According to HSE06 hybrid DFT, monoclinic AlSrSiN3 (P21) has a calculated least direct gap of 4.75 eV.
According to HSE06 hybrid DFT, rhombohedral InLaSe2 (R-3m) has a calculated least direct gap of 2.11 eV and a calculated band gap with spin-orbit coupling of 1.42 eV.
At the r²SCAN+rVV10 level, monoclinic PuPbRb2Te4 (P2/m) shows a calculated least direct gap of 0.29 eV.
According to HSE06 hybrid DFT, monoclinic Ra2GeF8 (C2/m) has a calculated least direct gap of 8.00 eV, a calculated band gap with spin-orbit coupling of 7.88 eV and a calculated least direct gap with spin-orbit coupling of 7.94 eV.
At the r2SCAN meta-GGA level, tetragonal HfZnLi2O4 (I-4m2) shows a calculated least direct gap of 4.46 eV and a calculated band gap with spin-orbit coupling of 3.29 eV.
At the r²SCAN+U level, K3MoF8 (C2/c) shows a calculated least direct gap of 3.37 eV.
According to HSE06+D3, trigonal ZrSe2 (P-3m1) has a calculated least direct gap of 1.56 eV, a density of 5.81 g/cm³ and an energy above competing phases of -86 meV/atom. As measured, it has a smallest direct gap of 1.61 eV and a density of 5.47 g/cm³.
At the HSE06 hybrid DFT level, Ca3SiO5 (P63mc) shows a calculated least direct gap of 4.38 eV and a calculated band gap with spin-orbit coupling of 4.37 eV.
According to HSE06 hybrid DFT, tetragonal RbCs2F3 (I4/mmm) has a calculated least direct gap of 7.48 eV and a calculated band gap with spin-orbit coupling of 7.18 eV.
According to HSE06 hybrid DFT, monoclinic PbNaCsS2 (C2/m) has a calculated least direct gap of 2.64 eV, a calculated band gap with spin-orbit coupling of 2.20 eV and a calculated least direct gap with spin-orbit coupling of 2.42 eV.
According to HSE06 hybrid DFT, Cs3Rb3CaCl8 (R-3m) has a calculated least direct gap of 6.21 eV and a calculated band gap with spin-orbit coupling of 6.19 eV.
At the HSE06 hybrid DFT level, triclinic C30H28F4N12O6 (P-1) shows a calculated least direct gap of 3.96 eV and a calculated band gap with spin-orbit coupling of 3.93 eV.